Measured properties

## RbGaH2 (Pnma, 16 atoms per cell, 298 K, neutron powder diffraction)
Measured results
unit cell volume: 319.1 Å³

## Cu6Fe2S8Sn (mawsonite, P-4m2, Z = 1, X-ray diffraction)
Measured results
unit cell volume: 309.7 Å³

## H5NO (Pbca, 112 atoms per cell, 180 K, diffraction)
Measured results
unit cell volume: 894.6 Å³

## HoMg2 (MgZn2 type (C14), P63/mmc, Z = 4)
Measured results
unit cell volume: 305.3 Å³

## NaTi2(PO4)3 (rhombohedral, R-3c, hexagonal axes, Z = 6)
Measured results
unit cell volume: 1360 Å³

## MgO (Fm-3m, 8 atoms per cell, powder, 298 K, fine-grained sample, X-ray camera)
Measured results
unit cell volume: 74.71 Å³

## Ba2InReO6 (Fm-3m, 40 atoms per cell)
Measured results
unit cell volume: 563.2 Å³

## Zn(CN)2 (P-43m, Z = 2)
Measured results
unit cell volume: 205.4 Å³

## HoNiSb (MgAgAs type (half-Heusler), F-43m, 12 atoms per cell)
Measured results
unit cell volume: 245.5 Å³

## KUSi2O7 (P4/mbm, 44 atoms per cell, 293 K, diffraction)
Measured results
unit cell volume: 690.4 Å³

## Mn3Si2Te6 (P-31c, 22 atoms per cell, 300 K, powder XRD)
Measured results
unit cell volume: 610.2 Å³

## ThGa2 (I41/amd, Z = 4, diffraction)
Measured results
unit cell volume: 265.2 Å³